## Ta2HSe4 (R3m)
DFT (r2SCAN) results
E_f: -0.89 eV atom⁻¹

## BaC6 (R-3m)
DFT (r2SCAN) results
E_f: -0.14 eV atom⁻¹

## Ca2I2Sb2Th (R-3m), carriers: electrons
a calculation of masses (PBEsol's bands fitted to HSE06's, without spin-orbit coupling) results
minimum vertical separation between the two lowest conduction bands near the CBM (HSE06): 1.51 eV
minimum vertical separation between the two lowest conduction bands near the CBM (HSE06, up to 5 eV): 1.51 eV

## Mg2Au3TaO6 (C2/m)
DFT (r2SCAN) results
net magnetization: 0.00 Bohr magnetons per atom

## Rb (I4/mmm)
DFT-PBEsol results
in-plane ρλ product: 24.79 10⁻¹⁶ Ω m²
ρλ along the c-axis: 24.78 10⁻¹⁶ Ω m²
E − E_bcc: -0.68 meV per atom

## AlAs3Ga2 (Imm2)
HSE06@PBE results
calculated energy band gap: 1.32 eV

## Al2InLu (P4/mmm)
DFT-PBE results
net magnetization: 0.00 Bohr magnetons per atom

## O9SnW3 (Cmcm)
DFT (r2SCAN) results
D_calc: 7.39 g/cm³
energy relative to competing phases: 68 meV per atom
cohesive energy per atom: 6.14 eV atom⁻¹
density of states at the Fermi level: 0.27 per eV per atom

## LN-type O3TiZn
Boltzmann equation in r2SCAN results
mean phonon thermal conductivity at 300 K calculated with the r2SCAN functional: 5.3 W/mK

## Al(SO4)F (P212121)
hybrid DFT (HSE06) results
net magnetization: 0.00 Bohr magnetons per atom

## N2SiZn (R-3m)
PET-OMAD-S (machine-learned potential) results
volume per atom: 8.5 Å³/atom

## GeSb2Te4 (R3m)
optB86b-vdW results
calculated E_g^dir: 0.25 eV

## MgCu2-type BaPt2
DFT (r2SCAN) results
E_f: -0.86 eV atom⁻¹

## Br4Hg3Zn (P-1)
hybrid DFT (HSE06) results
calculated energy band gap: 2.42 eV

## PtS (P42/mmc)
hybrid DFT (HSE06) results
calculated E_g^dir: 1.78 eV
measured: band gap = 0.64 eV (thermal gap)

## CaCu2Si2 (I4/mmm)
DFT (r2SCAN) results
mean density of states in a window of roughly ±0.2 eV centred on E_F: 0.286 states/eV per atom

## O4RhTa (I41md)
DFT (r2SCAN) results
D_calc: 8.58 g/cm³
cohesive energy per atom: 6.31 eV atom⁻¹

## Ba2MgCdTe4 (Pmc21)
DFT (r2SCAN) results
net magnetization: 0.00 Bohr magnetons per atom

## CNTi2 (R3m)
DFT-PBEsol results
D_calc: 4.130 g/cm³
mean nearest-neighbour (NN) spacing: 1.986 Å
lattice parameter a: 3.265 Å
c lattice constant: 15.91 Å
mean bond length between the Ti site and its 4 nearest neighbours: 1.996 Å

## CSiW2 (Pmm2)
MACE-MPA-0 (machine-learned potential) results
lowest optical-branch frequency at the BZ center (negative for an imaginary mode): 70.65 cm⁻¹

## AsMgNa (P4/nmm), -2% biaxial strain in the (001) plane
DFT (LDA) results
volume per atom: 21.2 Å³/atom
measured: unstrained AsMgNa (P4/nmm): volume = 23.18 Å³/atom (diffraction)

## Br6PtTe2 (P-1)
r2SCAN+rVV10 results
net magnetization: 0.00 Bohr magnetons per atom

## RhGeTe (Pbca)
r2SCAN+rVV10 results
calculated energy band gap: 0.36 eV

## MgN2Zr (I41/amd)
DFT (r2SCAN) results
D_calc: 5.21 g/cm³
energy relative to competing phases: -112 meV per atom
cohesive energy per atom: 5.85 eV atom⁻¹

## zinc-blende AlP (F-43m)
RPBE results
volume per atom: 21.3 Å³/atom

## In2ScAlO6 (Cm)
DFT-PBE results
remark: doubtful
directionally averaged hole effective mass (harmonic mean): 3.342 m_0

## LaB6 (Pm-3m), at 2.5 GPa
DFT-PBEsol results
EPC constant λ: 0.202
electron MFP at 300 K: 25.89 nm
measured: LaB6 (Pm-3m) at ambient pressure: electron–phonon coupling constant = 0.33 (by McMillan's formula, from superconducting transition temperature)

## CaBC7 (P-6m2), wavelength: 633, thickness: 10
DFT-PBEsol results
redness (a*): -3
b*: -20
CIELAB chroma: 20
solar absorptivity of a planar surface: 56 %
luminous transmittance in daylight (10 nm film): 69 %
photon-energy span of the hyperbolic band: 0.29 eV

## NWZr (P3m1)
DFT (r2SCAN) results
room-temperature resistivity: 24.3 μΩ-cm

## Cl6Cs2HgNi (I4/mmm)
r2SCAN with spin-orbit coupling results
r2SCAN+SOC band gap: 0.63 eV

## H2In3La3Pd3 (P-62m), no spin
DFT (r2SCAN) results
volume per atom: 20.4 Å³/atom

## Ni2O6TeZn (R3)
DFT (r2SCAN) results
maximum on-site magnetic moment: 1.64 Bohr magnetons
magnetic polarization J: 0.00 T
ferromagnetic stabilization energy relative to the lowest competing magnetic order: -8 meV per magnetic atom